Calculations on V6RuRh (Cmmm) with DFT-r2SCAN yield a compression modulus of 235 GPa.
Calculations on GaMnTeO6 (C2/c) with r2SCAN+U yield a magnetic moment of 0.44 Bohr magnetons per atom.
Calculations on TaTl2KO4 (Cm) with DFT-PBEsol yield a min. optical phonon freq. at Γ (imag. as negative) of 22.46 1/cm, an average high-frequency dielectric constant of 4.181 and a long-wavelength index of refraction (isotropic average) of 2.045.
Calculations on Nd on Bi's site in NdBi2O4Br (P4/mmm) (in the growth that favours it most) with r2SCAN with HSE06 band edges (remark: Its formation energy is below zero at every Fermi level, so either the crystal takes up this defect in bulk, or a competing phase that would limit it isn't listed) yield a formation energy with the Fermi level at midgap of -0.19 eV.
With r2SCAN+rVV10, we obtain for BaSnP2Se8 (P-3) (at 300 K) a median mean free path of heat carriers of 2.9 nm, a median heat-carrier speed of 1.5 km/s and a τ_median of heat-conducting phonons of 2.2 ps.
With DFT-r2SCAN, we obtain for Ir5Hf4Mg (P4/mmm) a ⟨V_Bader⟩(Mg) of 5.2 Å3, a ⟨V_Bader⟩(Hf) of 12.1 Å3 and a ⟨V_Bader⟩(Ir) of 23.2 Å3.
Calculations on Bi2InBa (C2/c) with r2SCAN+rVV10 yield a DOS at the Fermi level of 0.35 per eV per atom.
With r2SCAN with HSE06 band edges, we obtain for O on F's site in Li2HfF6 (P-31m) (in the growth that favours it most) an E_f(q = +3, E_F = E_VBM) of -1.05 eV, an E_f(q = +2, E_F = E_VBM) of -1.30 eV, an E_f(q = 0, E_F = E_VBM) of 2.05 eV and an E_f(q = -1, E_F = E_VBM) of 6.49 eV.
Calculations on a (001)-oriented surface of Pt6MnMg5 (Immm) (6.2 Å film) with DFT-HSE06 yield a calculated electronic band gap of 0.00 eV.
With DFT-HSE06, we obtain for CoAgRb2O4 (Amm2) a max. abs. magnetic moment per Co atom (within atomic spheres) of 1.71 μB.
Calculations on CuNdSrSe2S (Cmcm) with DFT-r2SCAN yield an n-type DOS effective mass of 0.65 m₀, a N_C (300 K) of 1.3e+19 cm^-3, an energy difference between the first and second conduction bands of 0.39 eV, a hole mass of 1.1 m₀, a hole density-of-states effective mass of 1.5 m₀ and a 300 K effective density of valence-band states N_V of 4.6e+19 cm^-3.
Calculations on hcp Ru (P63/mmc) with N12 yield a volume per atom of 13.4 Å3/atom. In experiments on it, the volume is 13.55 Å³/atom (diffraction).
With DFT-r2SCAN, we obtain for clinopyroxene InNaGe2O6 (at 300 K) a median mean free path of heat carriers of 22 nm, a median heat-carrier speed of 2.9 km/s and a τ_median of heat-conducting phonons of 7.2 ps.
Calculations on elpasolite YNaRb2F6 (Fm-3m) with DFT-r2SCAN yield a ΔE_f of -3.58 eV per atom.
Calculations on InAuMgCa (C2/m) with DFT-r2SCAN yield a lightness in the CIE L*a*b* color space of 81, an a* coordinate in CIELAB color space of 0.00, a colour coordinate b* of -3 and a CIELAB chroma of 3.
Calculations on Ta2FeNiSn2 (I-42d) with DFT-r2SCAN yield an electron mass m* in the basal (ab) plane of 0.76 m₀ and a c-axis electron effective mass of 1.2 m₀.
With DFT-r2SCAN, we obtain for SnAl2Au2 (I4/mmm) a 400–700 nm absorption cross section per volume of a sphere in water in the small-particle limit of 11 μm²/μm³ and a 700–1350 nm absorption cross section per volume of a sphere in water in the small-particle limit of 3.0 μm²/μm³.
With r2SCAN+rVV10, we obtain for CaSn2Se3 (Immm) an effective mass of electrons of 0.19 m₀.
With DFT-r2SCAN, we obtain for a self-trapped hole in Ba3NF3 (P21/m) a self-trapping energy E_ST of 0.48 eV, an energy level above the valence band maximum of 1.12 eV and a distortion energy E_dist of 0.64 eV.
With DFT-HSE06, we obtain for GaMgTe3 (P2_1/m) a calculated SOC-corrected band gap of 0.00 eV.
With r2SCAN with HSE06 band edges, we obtain for a Sn-site vacancy (V_Sn) in SnBiSbO6 (P-31c) (remark: further charges may be stable) a zero-phonon line energy E_ZPL for capture of an electron by the defect with charge -3 of 2.46 eV, a Franck–Condon shift for electron capture at charge -3 of 1.28 eV, an average phonon energy for electron capture in charge state -3 of 43 meV, a Huang–Rhys factor S (lower bound, electron capture, q = -3) of 29.9, a classical electron capture barrier ΔE_b (initial charge -3) of 0.27 eV and a PL band maximum ħω_max for radiative capture of a CBM electron in charge state -3 of 1.17 eV.
Calculations on Pd2CoHf (P4/mmm) with DFT-r2SCAN yield a V_zz(Hf) of -1.31 ×10²¹ V/m², an EFG asymmetry parameter η at the Hf site of 0.00, a size of the Hf NMR quadrupolar coupling C_Q of 107 MHz, a highest pure quadrupole resonance frequency of hafnium of 22.9 MHz, a V_zz(Co) of 0.73 ×10²¹ V/m² and an EFG asymmetry parameter η at the Co site of 0.00.
With DFT-HSE06, we obtain for VK2SeS2 (P-1) a calculated smallest direct gap of 2.13 eV and a calculated SOC-corrected band gap of 1.94 eV.
With DFT-r2SCAN, we obtain for Mn5Ga3Ge2 (Cmcm) a distance between the nearest manganese and germanium atoms of 2.54 Å and a distance between the nearest manganese and gallium atoms of 2.55 Å.